DFT results

Compound, Symmetry, Case, lab value, Method, Remark, Result
CsCaI3, R-3c, "Se substituting for I, 1 in 18", -, HSE06, -, calculated largest spacing between adjacent energy levels near the Fermi level 2.952 eV; calculated gap between the highest occupied and lowest unoccupied levels 1.394 eV; total spin magnetic moment of the cell 1 μ_B; largest local magnetic moment (spin contribution) 0.699 μ_B
orthorhombic Cs3Ag2Cl3Br2, "Fmmm, orthorhombic", "tellurium atom occupying a chlorine lattice site (next to 6 Cs), 1 of 9 replaced", -, PBEsol, doubtful, calculated largest spacing between adjacent energy levels near the Fermi level 1.607 eV; calculated gap between the highest occupied and lowest unoccupied levels 0.000 eV
monoclinic Zn2Si3O8, "C2/m, monoclinic", -, -, HSE06, -, calculated largest spacing between adjacent energy levels near the Fermi level 5.348 eV; calculated gap between the highest occupied and lowest unoccupied levels 5.348 eV
ZnSiN2, I-42d, "Al substituting for Zn, 1 in 8", -, r2SCAN, -, calculated largest spacing between adjacent energy levels near the Fermi level 3.611 eV; calculated gap between the highest occupied and lowest unoccupied levels 0.000 eV
tetragonal Ga3N2P, "I-4m2, tetragonal", -, -, HSE06, -, calculated largest spacing between adjacent energy levels near the Fermi level 0.776 eV; calculated gap between the highest occupied and lowest unoccupied levels 0.776 eV
trigonal InMnVF6, "P312, trigonal", -, -, r2SCAN, "doubtful: the run may have ended in a false, metastable or unconverged electronic or spin state", calculated largest spacing between adjacent energy levels near the Fermi level 2.312 eV; calculated gap between the highest occupied and lowest unoccupied levels 0.000 eV
trigonal MgCd5S2Te4, "P3m1, trigonal", "phosphorus atom occupying a tellurium lattice site (site 3 of 4), 1 of 12 replaced", -, HSE06, "doubtful: the run may have ended in a false, metastable or unconverged electronic or spin state", calculated largest spacing between adjacent energy levels near the Fermi level 1.037 eV; total spin magnetic moment of the cell 0.000 μ_B; largest local magnetic moment (spin contribution) 0.025 μ_B
monoclinic Mg5P8, "C2/m, monoclinic", -, -, LDA, -, calculated largest spacing between adjacent energy levels near the Fermi level 0.389 eV; calculated gap between the highest occupied and lowest unoccupied levels 0.389 eV
orthorhombic GeSiN2O, "Pmm2, orthorhombic", "sulfur atom occupying a nitrogen lattice site (next to 1 Ge and 2 Si), 1 of 16 replaced", -, HSE06, -, calculated largest spacing between adjacent energy levels near the Fermi level 2.041 eV; calculated gap between the highest occupied and lowest unoccupied levels 2.041 eV; total spin magnetic moment of the cell 1 μ_B; largest local magnetic moment (spin contribution) 0.151 μ_B
monoclinic CsAgAu2Se2, "C2/m, monoclinic", -, -, N12-SX, -, calculated largest spacing between adjacent energy levels near the Fermi level 2.163 eV; calculated gap between the highest occupied and lowest unoccupied levels 2.163 eV
monoclinic ordered Mg0.125Zn0.875S0.125Se0.875, "Cm, monoclinic", "copper atom occupying a zinc lattice site (site 5 of 5), 7.14% Cu-doped", -, HSE06, -, calculated largest spacing between adjacent energy levels near the Fermi level 1.571 eV; calculated gap between the highest occupied and lowest unoccupied levels 0.766 eV; total spin magnetic moment of the cell 1 μ_B; largest local magnetic moment (spin contribution) 0.448 μ_B
cubic Co4B6O13, "I-43m, cubic", "bismuth atom occupying a cobalt lattice site, 1 of 8 replaced", -, HSE06, not the ground state, calculated largest spacing between adjacent energy levels near the Fermi level 2.633 eV; calculated gap between the highest occupied and lowest unoccupied levels 0.378 eV; total spin magnetic moment of the cell 20 μ_B; largest local magnetic moment (spin contribution) 2.711 μ_B
BN, F-43m, "In substituting for B, 1 in 27", "undoped BN (cubic, F-43m): band gap = 6.4 eV", evGW0@r2SCAN, -, calculated largest spacing between adjacent energy levels near the Fermi level 5.551 eV; calculated gap between the highest occupied and lowest unoccupied levels 5.551 eV
orthorhombic potassium bisulfide (KHS), "Cmcm, orthorhombic", "phosphorus atom occupying a sulfur lattice site, 1 of 8 replaced", -, BEEF-vdW, -, calculated largest spacing between adjacent energy levels near the Fermi level 1.836 eV; calculated gap between the highest occupied and lowest unoccupied levels 0.549 eV
monoclinic In3Al2N3P2, "Cm, monoclinic", "neutral indium-site vacancy (site 3 of 3), 30-atom supercell", -, HSE06, -, calculated largest spacing between adjacent energy levels near the Fermi level 0.574 eV; calculated gap between the highest occupied and lowest unoccupied levels 0.574 eV; total spin magnetic moment of the cell 1 μ_B; largest local magnetic moment (spin contribution) 0.549 μ_B
trigonal ordered SnS1.6Se0.4, "P-3m1, trigonal", "bromine atom occupying a sulfur lattice site (site 3 of 4), 1 of 24 replaced", "undoped SnS1.6Se0.4 (alloy, P-3m1): optical gap = 1.9 eV (300 K, piezoreflectance)", HSE06+D3(BJ), doubtful, calculated largest spacing between adjacent energy levels near the Fermi level 1.246 eV; total spin magnetic moment of the cell 0.500 μ_B; largest local magnetic moment (spin contribution) 0.057 μ_B
monoclinic ordered Mg0.25Zn0.75S0.75Te0.25, "Pm, monoclinic", "lithium atom occupying a zinc lattice site (site 3 of 3), 16.7% Li-doped", -, mBEEF, "doubtful: the k-mesh, or the interpolation on it, may be too coarse", calculated largest spacing between adjacent energy levels near the Fermi level 1.417 eV
SrPbTeO6, P312, "neutral Pb interstitial, 27-atom cell", -, AM05, -, calculated largest spacing between adjacent energy levels near the Fermi level 1.368 eV; calculated gap between the highest occupied and lowest unoccupied levels 1.368 eV
monoclinic ordered YSc0.5Al0.5N2, "C2/m, monoclinic", -, -, HSE06, -, calculated largest spacing between adjacent energy levels near the Fermi level 1.281 eV; calculated gap between the highest occupied and lowest unoccupied levels 1.281 eV
tetradymite (Bi2Te2S), R-3m, "As substituting for Bi, 1 in 14", "undoped Bi2Te2S (R-3m): band gap = 0.22 eV (polycrystal, from the Seebeck coefficient against temperature)", HSE06+D3(BJ), -, calculated largest spacing between adjacent energy levels near the Fermi level 0.580 eV; calculated gap between the highest occupied and lowest unoccupied levels 0.580 eV
tetragonal BaTiO3, P4mm, "S substituting for O (next to 1 Ti), 8.33% S", "undoped BaTiO3 (perovskite, P4mm): band gap = 3.3 eV (approximate)", r2SCAN, -, calculated largest spacing between adjacent energy levels near the Fermi level 2.054 eV; calculated gap between the highest occupied and lowest unoccupied levels 2.054 eV
rhombohedral In6AlP7, "R3m, rhombohedral", -, -, r2SCAN, -, calculated largest spacing between adjacent energy levels near the Fermi level 1.260 eV; calculated gap between the highest occupied and lowest unoccupied levels 1.260 eV
monoclinic strontium dialuminate (SrAl4O7), "C2/c, monoclinic", "sodium atom occupying a strontium lattice site, 1 of 4 replaced", "SrAl4O7 (C2/c): optical gap = 5.11 eV (powder, doped with 15% Dy3+, combustion synthesis, UV absorption)", r2SCAN, -, calculated largest spacing between adjacent energy levels near the Fermi level 4.330 eV; calculated gap between the highest occupied and lowest unoccupied levels 0.575 eV
monoclinic ordered Sc0.75Al0.25N, "P2/m, monoclinic", "silicon atom occupying an aluminum lattice site, 1 of 4 replaced", -, PBEsol, -, calculated largest spacing between adjacent energy levels near the Fermi level 0.268 eV; calculated gap between the highest occupied and lowest unoccupied levels 0.000 eV